{"formula": "orthorhombic Sr2Mg2In", "sg": "Immm, #71", "xc": "GGA-PBEsol", "volume [Å3/atom]": 32.2}
{"formula": "GdRu3Si2", "sg": "P6/mmm", "xc": "r²SCAN", "volume [Å3/atom]": 16.1}
{"formula": "NaInO2", "sg": "R-3m", "xc": "GGA-PBE", "volume [Å3/atom]": 13.1}
{"formula": "Mn7F18", "sg": "R-3", "xc": "r²SCAN+U+rVV10", "volume [Å3/atom]": 12.9}
{"formula": "rhombohedral Bi8Te5S7", "sg": "R3m, #160", "xc": "GGA-PBE", "volume [Å3/atom]": 31.9}
{"formula": "witherite (BaCO3)", "xc": "r²SCAN", "volume [Å3/atom]": 15.3, "experimental value": "volume = 15.19 Å³/atom (diffraction)"}
{"formula": "δ-Al3Ni2", "sg": "P-3m1", "xc": "SevenNet-0 (machine-learned potential)", "volume [Å3/atom]": 13.8}
{"formula": "Rh2Ge", "sg": "Pnma", "xc": "GGA-PBE", "volume [Å3/atom]": 14.2, "experimental value": "volume = 13.73 Å³/atom (diffraction)"}
{"formula": "tetragonal RuIn3", "sg": "P42/mnm, #136", "case": "uniaxial strain ∥ [110]: +3%", "xc": "GGA-PBE", "volume [Å3/atom]": 23.4}
{"formula": "orthorhombic H3PO2", "sg": "Cmc21, #36", "xc": "r²SCAN+D4", "volume [Å3/atom]": 13.5}
{"formula": "hexagonal Th3Pt5H", "sg": "P-62m, #189", "xc": "GGA-PBEsol", "volume [Å3/atom]": 19.1}
{"formula": "α-CaF2", "xc": "GGA-PBEsol", "volume [Å3/atom]": 13.3, "experimental value": "volume = 13.50 Å³/atom (100 K, diffraction)"}
{"formula": "hexagonal LiCaP", "sg": "P63/mmc, #194", "xc": "r²SCAN+rVV10", "volume [Å3/atom]": 19.1}
{"formula": "SrSc2ThO6", "sg": "Pmc21", "xc": "r²SCAN", "volume [Å3/atom]": 13.2}
{"formula": "tetragonal Hf2Ge", "sg": "I4/mcm, #140", "case": "under an applied pressure of 9 GPa", "xc": "GGA-PBE", "volume [Å3/atom]": 18.5}
{"formula": "cubic RbPaSe3", "sg": "Pm-3m, #221", "xc": "r²SCAN+rVV10", "volume [Å3/atom]": 32.8}
{"formula": "orthorhombic NbO2", "sg": "Immm, #71", "xc": "r²SCAN", "volume [Å3/atom]": 13.3, "experimental value": "NbO2 (I41/a): volume = 11.71 Å³/atom (diffraction)"}
{"formula": "brucite MgH2O2", "sg": "P-3m1", "xc": "PET-MAD-S 1.6+D3(BJ) (machine-learned potential)", "volume [Å3/atom]": 7.8, "experimental value": "volume = 8.15 Å³/atom (diffraction)"}
{"formula": "orthorhombic BaCaTi2O6", "sg": "Imm2, #44", "xc": "MACE-MPA-0 (machine-learned potential)", "volume [Å3/atom]": 12.8}
{"formula": "rock-salt CsH", "sg": "Fm-3m, #225", "xc": "GGA-PBEsol", "volume [Å3/atom]": 30.7, "experimental value": "volume = 32.40 Å³/atom (diffraction)"}
{"formula": "tetragonal rutile SnO2", "case": "-1.6% biaxial strain parallel to (001)", "xc": "GGA-PBEsol", "volume [Å3/atom]": 12.0, "experimental value": "unstrained SnO2 (P42/mnm): volume = 11.92 Å³/atom (diffraction)"}
{"formula": "cubic PtCu3", "sg": "Pm-3m, #221", "case": "under an applied pressure of 9 GPa", "xc": "GGA-PBEsol", "volume [Å3/atom]": 11.8}
{"formula": "tetragonal BaCrFeAs2", "sg": "I-4m2, #119", "xc": "GGA-PBE", "volume [Å3/atom]": 21.5}
{"formula": "cubic KIF6", "sg": "Fm-3m, #225", "xc": "PBE0", "volume [Å3/atom]": 25.3}
{"formula": "triclinic LiBiV4O12", "sg": "P-1, #2", "case": "under an applied pressure of 5 GPa", "xc": "CHGNet 0.3.0+D3(BJ) (machine-learned potential)", "volume [Å3/atom]": 11.0}
{"formula": "D022 VPt3", "xc": "r²SCAN", "volume [Å3/atom]": 14.7, "experimental value": "volume = 14.58 Å³/atom (diffraction)"}
{"formula": "orthorhombic Pt3Al5Si", "sg": "Imm2, #44", "xc": "GGA-PBEsol", "volume [Å3/atom]": 16.8}
{"formula": "MgGeP2", "sg": "P3m1", "xc": "r²SCAN", "volume [Å3/atom]": 22.5}
{"formula": "Zn2SSe", "sg": "P3m1", "case": "-1.5% biaxial strain in the (0001) plane", "xc": "PBE+D3(BJ)", "volume [Å3/atom]": 20.5}
{"formula": "LiH", "sg": "Fm-3m", "xc": "PET-OMAD-S (machine-learned potential)", "volume [Å3/atom]": 7.8, "experimental value": "volume = 8.45 Å³/atom (diffraction)"}
{"formula": "hexagonal MgZnO2", "sg": "P-6m2, #187", "case": "uniaxial strain ∥ [1-100]: +2%", "xc": "GGA-PBEsol", "volume [Å3/atom]": 11.2}
{"formula": "Pb5SiC2", "sg": "P3m1", "case": "-0.75% biaxial strain in the (0001) plane", "xc": "r²SCAN", "volume [Å3/atom]": 23.2}